Computed values

monoclinic Cd5(OH)S4Cl in P21/m was studied in HSE06+D3, where its calculated electronic band gap equals 2.39 eV.

Within HSE, substitutional Ge on the Sb site (GeSb) in cubic TbPtSb in F-43m (remark: 4f levels left out) is found to have a (0/-1) level relative to the valence band maximum of 0.01 eV and a (0/-1) level's depth below the conduction band minimum of 0.80 eV.

tetragonal Ti2Cu3 in P4/nmm was studied in r²SCAN, where its mean atomic volume equals 13.5 Å³/atom. Measurements on it find a volume of 13.67 Å³/atom (diffraction).

Within r2SCAN+rVV10, C14H18Cl2CrN2 in P-1 is found to have an electron effective mass along a direction 14° from [1−11] of 3.1 m_0, an electron m* at 25° relative to the a–b plane normal of 3.8 m_0 and an electron effective mass along a direction 19° from [110] of 5.7 m_0.

Within GGA-PBEsol, tetragonal LaTaSbO in P4/nmm is found to have an E_f of -1.70 eV/atom.

Within r2SCAN with HSE06 band edges, interstitial Ti in Ca2TiO4 in Pnma (remark: further charges may be stable) is found to have a N_unpaired (q = +4) of 0.00, a N_unpaired (q = +3) of 1, a N_unpaired (q = +1) of 3 and a N_unpaired (q = 0) of 2.

Within r²SCAN, monoclinic barium disilicate (BaSi2O5) in C2/c (at T = 300 K) is found to have a cubic force at classical thermal amplitudes (% of harmonic) of 14.

orthorhombic La2NiGe3 in Pmm2 was studied in HSE, where its lowest Γ-point phonon frequency excluding acoustic modes (imaginary reported as negative) equals 44.07 1/cm.

Sr4Ga3Al in Pmm2 was studied in r²SCAN, where its G equals 17.6 GPa, its modulus of elasticity equals 44.5 GPa, its Poisson's ratio (μ) equals 0.26, its density ρ equals 3.83 g/cm3, its bulk modulus equals 30.7 GPa and its universal anisotropy index A^U equals 1.4.

Within r²SCAN, orthorhombic ZnGaON(010) in Pca21 (top layer ZnO, then GaN, from the bulk band edges) is found to have a surface electron affinity of 4.01 eV.

Within PBEsol+DMFT, substitutional Zr on the Fe site (ZrFe) (next to 4 Fe and 4 Si) in cubic triiron silicide (Fe3Si) in Fm-3m (1/24 substitution) is found to have a max. long-lived d moment (PM state) of 2.354 μ_B and a largest equal-time local magnetic moment of any d shell of 2.615 μ_B.

Within r²SCAN, La3Ir2CuIn3 in P-62m is found to have an electric field gradient Vzz at La of -10.1 ×10²¹ V/m², an absolute value of eQV_zz/h at the lanthanum nucleus of 50.2 MHz, a max. NQR freq. (La) of 10.7 MHz, an electric field gradient Vzz at Cu of 0.70 ×10²¹ V/m² and an asymmetry parameter η of the Cu EFG tensor of 0.00.

Within r²SCAN, Y3Pt5Si in Imma is found to have a real part of the dielectric constant at a wavelength of 633 nm of -1.5 and an ε″(633 nm) of 16.

Within HSE, tetragonal IrNiCu2 in P4mm is found to have an average DOS within approximately ±0.2 eV of the Fermi level of 0.629 states/eV per atom and an average electron speed at the Fermi level of 4.062 10⁵ m/s.

tetragonal BaSr2CaPd in P4/mmm was studied in r²SCAN, where its electric field gradient Vzz at Sr equals -7.72 ×10²¹ V/m², its absolute value of eQV_zz/h at the strontium nucleus equals 57.0 MHz, its max. NQR freq. (Sr) equals 9.49 MHz and its electric field gradient Vzz at Ca equals -3.77 ×10²¹ V/m².

Within AM05, tetragonal HfAu2Cu in P4/mmm is found to have an average DOS within approximately ±0.2 eV of the Fermi level of 0.645 states/eV per atom and an average electron speed at the Fermi level of 4.586 10⁵ m/s.